| formula | space group | case | theory | remark | result | experimental value |
|---|---|---|---|---|---|---|
| rhombohedral Hf3CN | R3m | - | MACE-MPA-0 (machine-learned potential) | - | elastic stiffness c44 68.94 GPa; polycrystalline Poisson's ratio ν (Hill average) 0.276; longitudinal sound velocity v_l (polycrystalline) 4.956 km/s; polycrystalline transverse sound velocity 2.755 km/s; Debye temperature derived from elastic moduli 376.1 K | - |
| orthorhombic Sc-Zr-Ga compound Sc2ZrGa3 | Cmmm | - | DFT (r2SCAN) | - | volume-normalized absorption cross section of a small nanosphere in water (400–700 nm) 14 μm²/μm³; volume-normalized absorption cross section of a small nanosphere in water (700–1350 nm) 4.2 μm²/μm³ | - |
| monoclinic indium tantalum selenide InTaSe4 | C2/m | - | r2SCAN+rVV10 | - | Ta quadrupolar coupling constant C_Q (absolute value) 635 MHz; highest Ta NQR frequency 125 MHz | - |
| elpasolite cesium sodium iron chloride | - | - | AM05 | - | V/N 28.4 Å³/atom | volume = 27.64 Å³/atom (300 K, diffraction) |
| monoclinic Ti23Zn12GeO60 | Cm | - | DFT (r2SCAN) | - | mass per unit volume 3.83 g/cc; ΔE vs. competing phases 121 meV/atom; crystal binding energy relative to isolated atoms 5.87 eV per atom | - |
| hexagonal silver tin vanadium sulfide Ag2SnV3S6 | P-62m | - | DFT (r2SCAN) | With all its spins parallel, the crystal lies 4.5 meV per spin above this order in r2SCAN, which is far less than in the model. So its spins don't follow the model, and none of these values can be relied on | mean local plus induced spin moment per V atom 0.59 μ_B | - |
| ferroelectric LiNbO3 | R3c | - | DFT (r2SCAN) | - | mean Bader effective charge Q_B of Li 0.91 e; mean Bader effective charge Q_B of Nb 2.87 e; mean Bader effective charge Q_B of O -1.26 e | - |
| monoclinic sodium tetrafluoroantimonate | P21/c | neutral F vacancy defect, Wyckoff position 4e at (0.26, 0.6, 0.16), F-rich limit | r2SCAN+rVV10 | - | unrelaxed E_form 5.19 eV; change in total magnetization 1 μ_B | - |
| LaMoO4 | P4/nbm | - | hybrid DFT (HSE06) | - | calculated E_gap 1.09 eV | - |
| monoclinic Mg-Au-Ga compound Mg5Au2Ga5 | C2/m | - | DFT (r2SCAN) | - | width of the photon-energy range with hyperbolic dispersion 0.00 eV; absorptive part ε_2 of the interband dielectric function averaged from 800 to 2500 nm 44 | - |
| tetragonal barium sulfate | I41/amd | - | r2SCAN with spin–orbit coupling | - | spin-splitting energy ΔE (VB) 0.00 meV; linear-in-k valence-band spin-splitting parameter 0.00 eV Å; conduction-band spin splitting 0.00 meV; SOC-induced spin-splitting parameter α (conduction band) 0.00 eV Å | - |
| cubic Zr-Cu-Ga compound ZrCu2Ga | Fm-3m | Al substituting for Ga, 1 out of 8 | rev-vdW-DF2 | doubtful: it includes the strain energy of another functional's geometry | substitutional energy -0.26 eV | - |